First-principles data

Measurements on C8H20AuF6N4P (C2/m) find a = 12.255, b = 7.216, c = 8.599 Å (single crystal, 90 K, single-crystal X-ray diffraction, on the paper's own axes). Calculations on C8H20AuF6N4P [C2/m] (under an applied pressure of 4 GPa) with HSE06+D3 yield a lattice constant a of 11.88 Å, a lattice constant b of 6.533 Å, a lattice constant c of 8.172 Å, a density of 2.718 g/cm³, a mean distance to the nearest neighbour of 1.216 Å and a shortest distance from Au to its first shell of neighbours of 2.037 Å.
With r2SCAN+rVV10, we obtain for Co substituting for Hg in montroydite (HgO) [Pnma] (1 in 16) a lattice constant a of 6.653 Å, a lattice constant b of 5.390 Å, a lattice constant c of 3.488 Å, a mean distance from the doped site to its 2 nearest neighbours of 1.886 Å and a change in volume per atom of -2.460 %.
As measured, EuTe (Fm-3m) has a = 6.598 Å (298.15 K). With PBE+D3, we obtain for rock salt EuTe [Fm-3m] a lattice constant a of 6.421 Å.
Calculations on HfZrN2 [P-3m1] with r²SCAN yield a lattice constant a of 3.165 Å, a lattice constant c of 10.91 Å, a density of 10.45 g/cm³ and a mean distance to the nearest neighbour of 2.273 Å.
Calculations on Mg1 O8 P2 Sn1 [C2/m] with r²SCAN yield a lattice constant a of 7.917 Å, a lattice constant b of 5.265 Å and a lattice constant c of 6.558 Å.
With r²SCAN, we obtain for In1 Zr3 [I4/mmm] a lattice constant a of 4.371 Å and a lattice constant c of 9.439 Å.
Measurements on N3 W2 (P63/mmc) find a = 2.89, c = 15.286 Å. Calculations on N3 W2 [P63/mmc] with r2SCAN+rVV10 yield a lattice constant a of 2.889 Å and a lattice constant c of 15.38 Å.
In experiments on C14H8N2 (P21), a = 3.78, b = 11.368, c = 12.089 Å (single crystal, 173 K, single-crystal diffraction, on the paper's own axes). Calculations on C14H8N2 [P21] with r2SCAN+D3(BJ) (remark: doubtful: two programs disagree under rVV10) yield a lattice constant a of 3.750 Å.
With HSE06+D3, we obtain for C22H17N [C2] a lattice constant a of 11.13 Å, a lattice constant b of 11.66 Å, a lattice constant c of 5.903 Å, a density of 1.282 g/cm³, a mean distance to the nearest neighbour of 1.128 Å and a β of the conventional cell of 92.83 °.
Calculations on Cl1 Hg1 I1 O2 Pb1 Sr1 [Cm] with HSE (remark: doubtful: two programs disagree under PBEsol) yield a lattice constant a of 11.96 Å and a mean distance from the Hg site to its 2 nearest neighbours of 2.011 Å.
In experiments on As1 Ga1 (F-43m), the density is 5.3161 g/cm³ (298 K, given as specific gravity). With HSE, we obtain for As1 Ga1 [P42/mnm] a lattice constant a of 6.942 Å, a lattice constant c of 4.021 Å, a density of 4.957 g/cm³, a mean distance to the nearest neighbour of 2.446 Å and a mean distance from As to its 4 nearest neighbours of 2.466 Å.
With GGA-PBEsol, we obtain for the point defect Ta(Co) in Heusler TiCo2Al [Fm-3m] (6.25% Ta substitution) a lattice constant a of 5.805 Å, a mean distance from the doped site to its 8 nearest neighbours of 2.590 Å and a change in volume per atom of 2.277 %.
In the lab, Ni2MnSn (Fm-3m) shows a = 6.05 Å (L2_1 Heusler). With PBE0, we obtain for Heusler Ni2MnSn [Fm-3m] a lattice constant a of 6.051 Å.
Calculations on Ga6TeSe2S3 [P3m1] (+1.5% uniaxial strain along [1-100]) with HSE06+D3 yield a lattice constant a of 3.766 Å, a lattice constant c of 24.23 Å, a density of 4.506 g/cm³, a mean distance to the nearest neighbour of 2.420 Å, a shortest distance from Te to its first shell of neighbours of 2.579 Å and a longest distance from Te to its first shell of neighbours of 2.583 Å.
Calculations on the point defect Sn(Pb) in K2 Pb1 Se1 Te1 [P-1] (sublattice concentration 1/6) with HSE yield a lattice constant a of 9.428 Å, a lattice constant b of 4.564 Å, a lattice constant c of 9.905 Å, a mean distance from the doped site to its nearest neighbour of 2.582 Å and a change in volume per atom of -0.738 %.
Experiment gives GdAlO3 (Pnma) a = 5.305, b = 7.449, c = 5.254 Å (295 K, diffraction, on the paper's own axes). With BEEF-vdW, we obtain for GdAlO3 perovskite [Pnma] a lattice constant a of 5.382 Å, a lattice constant b of 7.530 Å and a lattice constant c of 5.302 Å.
Calculations on the point defect Te(Zr) in Se3 Zr1 [P21/m] (sublattice concentration 1/8) with r2SCAN+rVV10 yield a lattice constant a of 5.449 Å, a lattice constant b of 3.816 Å, a lattice constant c of 9.537 Å, a mean distance from the doped site to its 8 nearest neighbours of 2.949 Å and a change in volume per atom of 2.126 %.
With r²SCAN, we obtain for the point defect Zn(Al) (site 2 of 5) in Al5 In3 N6 P2 [P3m1] (sublattice concentration 1/15) a lattice constant a of 3.422 Å, a lattice constant c of 22.95 Å, a mean distance from the doped site to its nearest neighbour of 1.974 Å and a change in volume per atom of -0.475 %.
Calculations on the point defect Hf(Zr) (14-fold site) in In2 N1 Zr4 [I41/amd] (sublattice concentration 1/16) with r²SCAN yield a lattice constant a of 4.404 Å, a lattice constant c of 28.15 Å, a mean distance from the doped site to its 2 nearest neighbours of 2.168 Å and a change in volume per atom of -0.245 %.